The first ionisation energy is 1086 kJ/mol for carbon (C), 600 kJ/mol for yttrium (Y), 403 kJ/mol for rubidium (Rb) and 737 kJ/mol for nickel (Ni).